DFT results

rhombohedral Mn₄GeS₈ (space group R3̄m)
functional: DFT (r2SCAN)
stiffness matrix element C11: 115 GPa
stiffness matrix element C12: 31.3 GPa
stiffness matrix element C13: 21.4 GPa
stiffness matrix element C33: 63.0 GPa
stiffness matrix element C44: 30.9 GPa
stiffness matrix element C14: -2.6 GPa

Rh5BeAl4 (space group P4/mmm)
functional: DFT (r2SCAN)
density: 8.27 g/cm^3
ΔE vs. competing phases: 3 meV per atom
atomization energy per atom: 5.62 eV per atom
D(EF): 0.17 per eV per atom

orthorhombic MoYN₂ (space group Pnma)
functional: DFT (r2SCAN)
reflectivity (450 nm): 40 %
reflectivity (550 nm): 37 %
reflectivity (633 nm): 37 %
reflectivity (650 nm): 37 %

orthorhombic Ga₂PtMgBa (space group Imm2)
functional: DFT (r2SCAN)
abs. cross section per particle volume (small sphere in water, 400–700 nm): 22 μm²/μm³
abs. cross section per particle volume (small sphere in water, 700–1350 nm): 4.6 μm²/μm³

orthorhombic ordered Ga₀.₂Sc₀.₈N (space group Imm2)
functional: DFT-PBEsol
lowest optical-branch frequency at the BZ center (negative for an imaginary mode): 104.8 1/cm
ε∞ (isotropic average): 6.689
zero-frequency electronic refractive index (directional average): 2.586

RbMgCrF6 (space group Imma)
functional: r2SCAN+U shifted to the HSE06 gap
n∞: 1.44
electronic part of the relative permittivity (εel): 2.06
n at 589 nm: 1.44
static electronic birefringence: 0.009
birefringence Δn at 589 nm: 0.009
νd: 77

orthorhombic Ga₄InZn₂ (space group Immm)
functional: DFT (r2SCAN)
Zn 3d partial density of states at the Fermi level per eV per Zn atom: 0.012
In 5s partial density of states at the Fermi level per eV per In atom: 0.19
In 5p partial density of states at the Fermi level per eV per In atom: 0.22
Ga 4s partial density of states at the Fermi level per eV per Ga atom: 0.082
Ga 4p partial density of states at the Fermi level per eV per Ga atom: 0.35

tetragonal Al₂GaZr (space group I4/mmm)
functional: PET-OMat-S (machine-learned potential)
lowest optical-branch frequency at the BZ center (negative for an imaginary mode): 90.25 1/cm

tetragonal Nb₅V₃ (space group P4/mmm)
functional: OFR2
computed electronic band gap: 0.00 eV

SrS2O6 (space group R3), sheet, 1 layer
functional: PBEsol+D3(BJ)
remark: doubtful: it includes the strain energy of another functional's geometry
heat of formation: -1.87 eV per atom

Ca2ScRh5Si2 (space group P4/mbm)
functional: DFT (r2SCAN)
volume per atom: 16.6 A^3/atom

monoclinic GeAs₂O₄ (space group P2₁/c), Ga_Ge
functional: r2SCAN with HSE06 band edges
donor level (0/+1) above Ev: 1.54 eV
donor level (0/+1) below Ec: 2.44 eV
acceptor level (−1/0) above Ev: 1.74 eV
acceptor level (−1/0) below Ec: 2.24 eV

α-Ta, at 300 kelvin
functional: DFT (r2SCAN)
median phonon mean free path for heat conduction: 100 nm
median velocity of the phonons responsible for heat conduction: 2.0 km s⁻¹
median phonon lifetime (heat-carrying modes): 26 ps

monoclinic Er₂Ba₂O₅ (space group C2/m), +0.75% isotropic strain within the (010) plane
functional: DFT-PBEsol
largest single-site spin moment (m_max): 2.861 Bohr magnetons
strain energy per atom: 0.654 meV per atom
average of the two in-plane principal stresses (tension taken as positive): 0.828 GPa

bilayer Ti5P2Te4
functional: r2SCAN+rVV10
remark: this method failed a lab check: work of separation
W_sep: 0.377 J m-2

tetragonal AlSc₄CuTe₈ (space group P4̄2m)
functional: HSEsol
remark: without LO-TO splitting
highest phonon wavenumber at q = 0 (without LO–TO splitting): 316 1/cm

orthorhombic ordered Hf₀.₅Zr₀.₅B₂ (space group Immm)
functional: MACE-MPA-0 (machine-learned potential)
remark: without LO-TO splitting
highest phonon wavenumber at q = 0 (without LO–TO splitting): 731 1/cm

rhombohedral AlGaPAs (space group R3m)
functional: GFN1-xTB (tight binding)
volume per atom: 22.2 A^3/atom

Ce2SiO4Te (space group Pbcm)
functional: r2SCAN+U shifted to the HSE06 gap
direct absorption edge (α = 1 μm⁻¹): 2.97 eV
computed onset–gap separation (E_onset − E_gap): 0.05 eV
direct absorption edge (α = 10 μm⁻¹): 3.89 eV
linear absorption coefficient (direct transitions, 589 nm): 0.00 per μm
ideal solar cell efficiency for a 0.5 μm thick absorber with direct absorption only: 4.8 %

trigonal MnCu₂Rb₃Br₈ (space group P3̄m1)
functional: hybrid DFT (HSE06)
computed single-spin-channel band gap: 4.33 eV

monoclinic MnTlNa₂F₈ (space group C2/m)
functional: r2SCAN+U
magnetisation μ0M: 0.28 T

Ti5VSb2 (space group P-4m2)
functional: DFT (r2SCAN)
remark: With all its spins parallel, the crystal lies 36 meV per spin above this order in r2SCAN, which is far less than in the model. So its spins don't follow the model, and none of these values can be relied on
antiferromagnetic ordering temperature: 326 K
mean-field estimate of the ordering temperature: 427 K
Weiss temperature θW: -169 K
spin wave (SW) bandwidth WSW: 109 meV
highest magnon speed: 39 km s⁻¹
slowest spin-wave velocity vsw: 27 km s⁻¹

triclinic Ga₂BaGeS₆ (space group P1)
functional: hybrid DFT (HSE06)
computed smallest direct band-gap energy Eg,dir: 3.93 eV
computed fundamental gap including spin–orbit effects: 3.89 eV
density: 3.76 g/cm^3
ΔE vs. competing phases: 9 meV per atom
experiment: Ga2BaGeS6 (R3): band gap 3.37 eV; Ga2BaGeS6 (alloy, R3): band gap 3.23 eV; Ga2BaGeS6 (trigonal, R3): density 3.89 g/cm³ (X-ray density)

orthorhombic HgGaNiCo (space group Pmmm)
functional: optB88-vdW
remark: doubtful: it includes the strain energy of another functional's geometry
energy relative to the composition-weighted average of CoNiGa₂ and CoNiHg₂ in their P4/mmm forms: -3.824 meV per atom

Ti2IrAg (space group P4/mmm)
functional: MACE-MPA-0 (machine-learned potential)
lowest optical-branch frequency at the BZ center (negative for an imaginary mode): -72.21 1/cm

cubic CeAgCs₂I₆ (space group Fm3̄m)
functional: r2SCAN+U
net magnetic moment μ: 0.10 μB/atom

hexagonal Al₃RhCa₃Si₂ (space group P6̄2m)
functional: DFT (r2SCAN)
Ca 3d partial density of states at the Fermi level per eV per Ca atom: 0.54
Rh 4d partial density of states at the Fermi level per eV per Rh atom: 0.54
Al 3p partial density of states at the Fermi level per eV per Al atom: 0.73
Si 3p partial density of states at the Fermi level per eV per Si atom: 0.51

tetragonal BeMgSi₂P₄ (space group I4̄)
functional: MS1
harmonic mean of the directional hole effective masses: 0.442 m0

fct PtFe, Fe/Pt site exchange, charge: 0
functional: DFT (r2SCAN)
antisite pair formation energy (nearby sites): 0.88 eV

BaCaZnBi2 (space group Cmc21)
functional: DFT (r2SCAN)
lowest optical-branch frequency at the BZ center (negative for an imaginary mode): 42.53 1/cm
isotropic average of the lattice thermal conductivity tensor at 300 K: 1.465 W/mK
κl,avg (300 K, no isotope scattering): 1.474 W/mK

interface between PdSn₄ and AlGaN₂(0001̄)
functional: r2SCAN with HSE06 band edges
remark: this method failed its lab check
φBn: 1.71 eV
φBp: 2.47 eV

CaLaAgTe3 (space group P21/m), Te vacancy, site 2e at 0.75 0.25 1.0
functional: r2SCAN+rVV10 with HSE06 band edges
remark: further charges may be stable
ZPL energy for electron capture by the +1 charge state: 0.71 eV
Franck–Condon shift for electron capture at charge +1: 0.40 eV
average phonon energy for electron capture in charge state +1: 12 meV
Huang–Rhys factor (lower bound) for electron capture in the +1 charge state: 33.4
classical electron capture barrier for charge state +1: 0.06 eV